DFT results

Formula & Symmetry & Case & Method & Remark & Result & experimental value \\
\hline
CrNi14Si & P4/mmm & - & r2SCAN meta-GGA & - & number of 3d electrons per chromium atom in filled states 5.1; Cr 3d-band center vs. E_F (occupied states) -2.65 eV; number of 3d electrons per nickel atom in filled states 8.8; Ni 3d-band center vs. E_F (occupied states) -2.33 eV; number of 3p electrons per silicon atom in filled states 3.2; Si 3p-band center vs. E_F (occupied states) -5.14 eV & - \\
SbSeH & P-1 & - & rVV10 & - & volume per atom 23.2 A^3/atom & - \\
CuZn(110) deposited on corundum-structured Al2O3(11−20) & - & - & r2SCAN+rVV10 & - & interfacial distance 2.01 Å & - \\
SrS2(112)/Y3Al5O12(110) junction & - & - & r2SCAN+rVV10 with HSE06 band edges & - & valence-band edge of SrS2 above that of Y3Al5O12 3.27 eV; conduction-band edge of SrS2 above that of Y3Al5O12 -0.597 eV & - \\
C10H10O6 & C2/c & - & r2SCAN+rVV10 shifted to the HSE06 gap & - & refractive index at 589 nm at 29° to the c axis 1.51; refractive index for 589 nm light polarised parallel to the b-axis 1.97; refractive index at 589 nm in a direction 30° from the a axis 2.03 & - \\
Mn2NbO3(PO4) & Cm & - & r2SCAN+U & - & mean phonon frequency ⟨ω⟩ for Mn atoms 180 1/cm; mean phonon frequency ⟨ω⟩ for Nb atoms 276 1/cm; mean phonon frequency ⟨ω⟩ for P atoms 633 1/cm; mean phonon frequency ⟨ω⟩ for O atoms 467 1/cm & - \\
ZnO(000-1) with a HfRh3 overlayer & - & - & r2SCAN with HSE06 band edges & this method failed its lab check & electron barrier height -0.47 eV; hole barrier height 2.97 eV & - \\
TiSnO4 & I4_1md & aluminum substitutional on titanium (Al_Ti) & r2SCAN with HSE06 band edges & further charges may be stable & number of unpaired electrons (q = 0) 1; number of unpaired electrons (q = -1) 0.00 & - \\
Zr2AgNi3In2 & P-4m2 & - & rev-vdW-DF2 & - & near-Fermi-level density of states (DOS, window half-width ≈ 0.2 eV) 0.672 states/eV per atom & - \\
CdTeSe (37.1% Se) & F-43m & random alloy & r2SCAN+rVV10 & - & volume per atom 32.1 A^3/atom & - \\
Sc3Au2Al & P4/mmm & - & r2SCAN meta-GGA & - & K_0 101 GPa & - \\
Pb2CeF8 & C2/m & - & r2SCAN+rVV10 & - & energy above the convex hull 0.0 meV per atom; cohesive energy E_c 4.87 eV per atom; density ρ 7.53 g/cm3; SOC-corrected formation energy -3.197 eV per atom & - \\
Li2NpBr6 & P-31c & - & HSE06 hybrid DFT & - & calculated E_gap 3.16 eV & - \\
RuAl3 & Pm-3n & - & DFT (PBEsol) & - & near-Fermi-level density of states (DOS, window half-width ≈ 0.2 eV) 0.365 states/eV per atom; isotropic shear modulus μ (Hill approximation) 90.58 GPa; polycrystalline Young's modulus (Hill) 226.8 GPa; elastic stiffness c11 323.8 GPa; elastic stiffness c12 66.44 GPa; elastic stiffness c44 71.39 GPa & - \\
(O2)Bi2F6 & Cmce & - & r2SCAN+rVV10 & - & principal component of the electric field gradient at the bismuth site -40.2 ×10²¹ V/m²; (V_xx − V_yy)/V_zz at the Bi site 0.22; magnitude of the Bi quadrupole coupling constant 411 MHz; max. NQR freq. (Bi) 68.2 MHz; principal component of the electric field gradient at the oxygen site 14.1 ×10²¹ V/m²; (V_xx − V_yy)/V_zz at the O site 0.09 & - \\
Ca4NF5 & Immm & - & an estimate of Ce³⁺'s light (PBEsol ΔSCF and a learned potential's force constants, scaled to measurement) & - & est. Ce(III) 5d-to-4f transition energy in emission 2.16 eV & - \\
K3Ag3Ta2Se8 & C2/c & - & r2SCAN+rVV10 & - & calculated smallest direct band-gap energy E_g,dir 2.11 eV; bandgap calculated with spin–orbit coupling (SOC) 2.08 eV & - \\
Hf2MnZn & P4/mmm & - & r2SCAN meta-GGA & - & ε_1 at 633 nm 0.30; Im(ε) at 633 nm 20 & - \\
Zn4Te3Se & P-43m & - & r2SCAN+rVV10 & - & G-modulus 26.0 GPa; Young's modulus E 67.5 GPa; Poisson's coefficient ν 0.30; density ρ 5.63 g/cm3; modulus of hydrostatic compression 55.3 GPa; universal anisotropy factor A_U 0.73 & - \\
ordered Ga0.5Al0.5N & R-3m & 6 GPa & DFT (PBEsol) & - & softest optical mode frequency at q = 0 (negative if unstable) 141.7 1/cm; lattice thermal conductivity (κ_xx + κ_yy + κ_zz)/3 at 300 K 15.52 W/m·K; κ_L (⊥ c, 300 K) 17.77 W/m·K; lattice thermal conductivity in the c direction at 300 K 11.01 W/m·K; isotropic average of the lattice thermal conductivity tensor at 300 K in the absence of isotopic disorder 15.63 W/m·K & - \\
Ba7Br2Cl12 & P-6 & - & r2SCAN+rVV10 & - & energy above the convex hull 28 meV per atom; cohesive energy E_c 4.58 eV per atom; density ρ 4.06 g/cm3 & - \\
YCu2Zn10 & Fmmm & - & r2SCAN meta-GGA & - & interband part of Im ε(ω) at a photon energy of 0.5 eV 101; interband part of Im ε(ω) at a photon energy of 0.75 eV 69; interband part of Im ε(ω) at a photon energy of 1 eV 41; interband part of Im ε(ω) at a photon energy of 1.25 eV 28; interband part of Im ε(ω) at a photon energy of 1.5 eV 25; interband part of Im ε(ω) at a photon energy of 2 eV 22 & - \\
C12H13BrO2 & C2 & - & r2SCAN+rVV10 & - & hole effective mass at 2° from the c axis 44 m_e; b-axis hole effective mass 46 m_e & - \\
Nb2Mn3Co & P6_3/mmc & - & r2SCAN meta-GGA & - & net magnetization 0.00 μ_B/atom & - \\
LaPaC2 & R-3m & (10-14) surface & r2SCAN meta-GGA & on (10−14), next to C, La and Pa & r2SCAN N2(g) dissociative chemisorption barrier 0.32 eV; r2SCAN dissociative adsorption energy of N2 (adjacent fragments) -2.39 eV & - \\
ScAlN2(100) [wurtzite (11-20)] with a CaMg2Bi2(10-11) overlayer & - & - & r2SCAN+rVV10 & - & W_sep 1.08 J/m2; shortest nearest-neighbor distance across the interface 2.04 Å; interface dipole Δ 1.18 eV & - \\
InP & Pm-3m & - & HSE12s & - & calculated E_gap 0.00 eV & InP (phase not stated): band gap 1.35 eV (direct, unstrained) \\
PbSn2ZnTe4 & Pmm2 & 1 GPa & r2SCAN meta-GGA & - & calculated E_gap 0.00 eV & - \\
SrAu2SnS4 & I222 & holes & r2SCAN with spin–orbit coupling & The undoped crystal's own electrons and holes change the coefficient by 10 μV/K or more up to 10¹⁸ per cm³ at 900 K, and the second set's often at heavier doping and lower temperature too. Those values hang on the gap, and on giving electrons and holes the same relaxation time. r2SCAN usually makes a gap too narrow. HSE06 gives these bands a gap of 1.50 eV & thermoelectric power at 600 K and a carrier density of 1e+18 cm⁻³ 540 uV/K; thermoelectric power at 600 K and a carrier density of 1e+19 cm⁻³ 344 uV/K; thermoelectric power at 600 K and a carrier density of 1e+20 cm⁻³ 159 uV/K; thermoelectric power at 600 K and a carrier density of 1e+21 cm⁻³ 38 uV/K & - \\
In4PAsSb2 & Aem2 & - & DFT (PBEsol) & - & volume per atom 30.5 A^3/atom & - \\
Sr8La & I4/mmm & - & r2SCAN meta-GGA & - & volume per atom 54.4 A^3/atom & - \\
Mg3N2 & R-3c & (0001) surface, ending in N over 3 Mg, from the bulk band edges & HSE06 hybrid DFT & - & surface EA 3.42 eV & - \\